Crystal & Space group & Case & experiment & Theory & Result \\
\hline
Cl2 Ge2 Se1 & P-3m1, #164 & - & - & r2SCAN+D4, averaged at 300 K & ⟨m$_h$*⟩ 0.76 m0 \\
Cl2 F4 Fe1 Na2 & C2/m, #12 & - & - & r2SCAN+U & formation energy per atom -2.20 eV/atom \\
Ba3 C6 Li2 S4 & R-3m, #166 & - & - & r2SCAN+rVV10 & volume per atom 19.9 Å^3/atom \\
CaC$_2$-I & - & +3% uniaxial strain along [110] & unstrained CaC2 (P-1): volume 16.32 Å³/atom (diffraction) & PW91 & volume per atom 16.4 Å^3/atom \\
Be2 O8 P2 Sr1 & P321, #150 & - & - & r2SCAN & volume per atom 11.9 Å^3/atom \\
intermetallic NaInBi$_2$ & P4/mmm, #123 & - & - & r2SCAN & formation energy per atom -0.16 eV/atom \\
zirconium antimonide ZrSb & Cmcm, #63 & - & - & r2SCAN & formation energy per atom -0.81 eV/atom \\
Sb2Se3 & Pnma & sheet, 3 layers & - & MACE-MPA-0+D3(BJ) (machine-learned potential) & cleavage energy 0.50 J/m^2 \\
Cs3 Nb1 O8 & I-42m, #121 & - & - & r2SCAN, for one domain at 0 K & absolute c-axis piezoelectric strain coefficient d$_{33}$ 0.0 pC/N \\
yttrium aluminum iodide Y$_2$Al$_2$I & P6$_3$/mmc, #194 & - & - & r2SCAN+rVV10 & volumetric mass density 4.63 g/cm3; energy relative to competing phases 46 meV per atom; E$_{coh}$ per atom 4.30 eV/atom; density of states at the Fermi energy 0.34 per eV per atom \\
MgTiVB6 & P-6m2 & - & - & PBE & volumetric mass density 4.07 g/cm3; energy relative to competing phases 32 meV per atom; E$_{coh}$ per atom 6.13 eV/atom; density of states at the Fermi energy 0.28 per eV per atom \\
Rb4YCr2F12 & I41md & - & - & r2SCAN+U & net magnetic moment μ 0.00 μ_B/atom \\